LiNbO3-type LiO3Ta | GGA-PBEsol | average volume per atom 10.5 Å3/atom [experiment: volume 10.57 Å³/atom (293 K, diffraction)]
half-Heusler TiPtGe (F-43m), -1.5% biaxial strain in the (110) plane | optB86b-vdW | average volume per atom 17.4 Å3/atom